According to LAK, rubidium iron molybdate (space group P-3m1) has a site-resolved spin magnetic moment of Fe of 4.02 Bohr magnetons. When RbFeMo2O8 (P-3) is measured, the ordered moment is 3.9 μB (for Fe, 2 K, neutron diffraction).
At the r²SCAN0 level, Fe2BP3O12 (space group P63/m) shows a site-resolved spin magnetic moment of Fe of 4.12 Bohr magnetons.
According to r²SCANh, SrFe12O19 (space group P63/mmc) has a site-resolved spin magnetic moment of Fe of 3.95 Bohr magnetons and a site-resolved spin magnetic moment of O of 0.41 Bohr magnetons.
According to rev-vdW-DF2, FeSi2 (space group Cmce) has a site-resolved spin magnetic moment of Fe of 0.00 Bohr magnetons.
At the B3LYP level, 1T-ferrous iodide (remark: it relaxed far from the starting structure) shows a site-resolved spin magnetic moment of Fe of 3.62 Bohr magnetons. Experimentally, it has an ordered moment of 3.7 μB (for Fe).